According to PBEsol, Al4PAs2Sb (space group R3m) (+2% uniaxial strain along [0001]) has a volume of 24.0 Å³/atom.
According to r2SCAN, GaV9Ge2 (space group Pmmm) has an avg. Bader vol. (V) of 11.9 Å3, an avg. Bader vol. (Ga) of 17.2 Å3 and an avg. Bader vol. (Ge) of 18.4 Å3.
At the PBEsol level, AlV2B6 (space group P6/mmm) (wavelength: 633, thickness: 10) shows a CIE 1976 colour parameter b* of 1, a CIE 1976 a,b chroma of 1, a planar-surface α_s of 39 %, a visible light transmission (VLT) at 10 nm film thickness of 24 %, a spectral bandwidth of optical hyperbolicity of 0.00 eV and a reflectance contrast between polarisations at 633 nm of 9 points.
At the r2SCAN level, ZnSrAs2O7 (space group P2_1/c) shows an elastic tensor component C11 of 119 GPa, an elastic tensor component C12 of 50.6 GPa, an elastic tensor component C13 of 40.2 GPa, an elastic tensor component C22 of 106 GPa, an elastic tensor component C23 of 37.3 GPa and an elastic tensor component C33 of 89.1 GPa.
According to LDA, GaIn3As2PSb (space group Cm) (remark: without LO-TO splitting) has an ω_max(Γ) of 306 cm-1.
According to r2SCAN+rVV10 with HSE06 band edges, a Te antisite on the Bi site in BiSb7Te12 (space group C2/m) (growth conditions giving the lowest defect formation energy) (remark: further charges may be stable) has a formation energy at the VBM for charge state +1 of 0.33 eV, a formation energy at the VBM for charge state 0 of 0.62 eV and a formation energy at the VBM for charge state -1 of 0.90 eV.
At the r2SCAN level, AlTiAu2 (space group Fm-3m) shows a Raman shift of the strongest line of 80 cm-1.
According to HSE06, a (100)-oriented surface of ZnNaCsS2 (space group C2/c) (10.0 Å thin film) has an E_vac − E_VBM of 5.25 eV.
According to r2SCAN, InMn2Hf2 (space group Cmmm) has an average on-site plus induced spin moment μ_s per Mn of 3.18 Bohr magnetons.
According to r2SCAN, TaCaAsO6 (space group P-31c) has a low-frequency dielectric constant of 14.5.
According to r2SCAN, InNi9Si2 (space group P4/mmm) has a bulk resistivity times mean free path along the axis where the product is largest of 31.9 ×10⁻¹⁶ Ω m² and a spin polarization of the current of 23 %.
According to r2SCAN+rVV10, C10H7ClN4O7 (space group P-1) has an average Bader charge of C of 0.57 e, an average Bader charge of H of 0.25 e, an average Bader charge of O of -0.79 e, an average Bader charge of N of -0.45 e and an average Bader charge of Cl of -0.11 e.
According to r2SCAN with HSE06 band edges, S on F's site in DyOF (space group R-3m) (in the growth that favours it most) (remark: further charges may be stable) has a formation energy at the VBM for charge state +3 of -2.25 eV, a formation energy at the VBM for charge state +2 of -0.01 eV, a formation energy at the VBM for charge state +1 of 1.31 eV, a formation energy at the VBM for charge state 0 of 3.88 eV and a formation energy at the VBM for charge state -1 of 6.08 eV.
At the r2SCAN level, Li3SbO4 (lithium orthoantimonate) (space group P2/c) shows a position of the strongest infrared absorption band of 321 cm-1, an integrated IR intensity (strongest peak) of 872 km/mol, a total IR intensity of 4777 km/mol and a maximum polar LO phonon wavenumber of 764 cm-1.
At the SCAN level, SnPbS2 (space group P4/mmm) shows a formation enthalpy of -0.51 eV/atom.
According to r2SCAN, Ba2CuGa5 (space group Cmcm) has a C_abs/V of a small sphere in water (400–700 nm) of 14 μm²/μm³ and a C_abs/V of a small sphere in water (700–1350 nm) of 4.9 μm²/μm³.
At the r2SCAN level, Mn2Hf3S8 (space group C2/m) (at 600 K) shows a phononic part of the thermal conductivity of 1.8 W/mK, a lattice contribution to thermal conductivity in the isotopically pure limit of 1.8 W/mK, a phonon thermal conductivity for a grain size of 100 nm of 1.3 W/mK, a phonon thermal diffusivity D_ph of 0.94 mm²/s, an isochoric heat capacity per unit volume of 1.89 MJ/(m³ K) and a heat-capacity-weighted anharmonic linewidth (% of frequency) of 6.3.
At the r2SCAN level, a (100)-oriented surface of CuFe2Ge2 (space group Pmma) (terminated by FeGe2 over FeCu) shows a work function φ of 4.49 eV.
At the r2SCAN+rVV10 with HSE06 band edges level, a Ga antisite on the Ag site in AlGaAg2Se4 (space group I-4) (on the 2a site, fractional coordinates 0, 0, 0) (remark: further charges may be stable) shows a PL band width W(300 K) for hole capture by the +1 state of 0.39 eV.
According to r2SCAN, a S–Ge defect pair (S_Si–Ge_Si) in Si (elemental silicon) has a lowest obtained energy ΔE_min at 3.85 Å defect spacing and charge +2, measured from the closest-pair configuration of 0.08 eV, a lowest obtained energy ΔE_min at 4.52 Å defect spacing and charge +2, measured from the closest-pair configuration of 0.09 eV and a lowest obtained energy ΔE_min at 5.45 Å defect spacing and charge +2, measured from the closest-pair configuration of 0.08 eV.
At the r2SCAN+U level, Ti3O5F (space group P-1) shows a NN Ti–O separation of 1.81 Å and a NN Ti–F separation of 2.05 Å.
At the r2SCAN+rVV10 level, CsAtF (space group I4/mmm) shows a m*_DOS (electrons) of 0.87 m0, a conduction band effective density of states N_c at room temperature of 2e+19 cm^-3, a gap to the next-higher conduction band of 2.22 eV, an effective hole mass of 1.1 m0, an effective hole mass for density of states calculations of 4.6 m0 and a N_V (300 K) of 2.5e+20 cm^-3.
According to r2SCAN, WV3Hf2 (space group R-3m) has a density of states at the Fermi energy of 1.49 per eV per atom.
According to r2SCAN, Er2O2Se (erbium oxyselenide) (space group P-3m1) has a volume of 16.6 Å³/atom. In experiments on Er2O2Se (P-3m1), the volume is 16.79 Å³/atom (diffraction).
At the r2SCAN level, OsTb3O7 (space group Cmcm) shows a T_MF (4f moments excluded) of 274 K, a paramagnetic Curie temperature θ_p with 4f moments omitted of -256 K, an energy span of the magnon dispersion of 54 meV and a maximum magnon velocity of 30 km s⁻¹.
At the r2SCAN+rVV10 level, C6H4Cl2MnN2 (space group P2_1/c) shows a maximum phonon frequency of 3220 cm-1, an average phonon wavenumber of 897 cm-1, a T_D derived from the average phonon frequency of 1721 K, a width of the largest phonon bandgap of 875 cm-1, a ZPE of 166.8 meV atom⁻¹ and a c_v at 298 K of 0.813 J g⁻¹ K⁻¹.
At the r2SCAN+rVV10 level, Al2MgSe4 (space group P-42m) shows a compression modulus of 46 GPa.
At the r2SCAN level, Sr4Ti3Nb2O15 (space group R-3m) shows a compression modulus of 194 GPa.
At the LDA level, MgSr3Se4 (space group P4/mmm) (remark: doubtful: it includes the strain energy of another functional's geometry) shows a formation enthalpy of -1.81 eV/atom.
According to AM05+U, CdMg3S2Te2 (space group Pm) (remark: doubtful) has a directionally averaged hole effective mass (harmonic mean) of 0.418 m0.
At the PBEsol level, Al2Co3Zr (space group P4/mmm) shows a minimum optical phonon frequency ω_min at the Γ point (imaginary modes negative) of 116.6 cm-1.
According to r2SCAN with HSE06 band edges, Be vacancy in BeZnGe2As4 (space group I-4) (in the growth that favours it most) has a formation energy at the VBM for charge state 0 of 2.17 eV, a formation energy at the VBM for charge state -1 of 2.20 eV and a formation energy at the VBM for charge state -2 of 2.30 eV.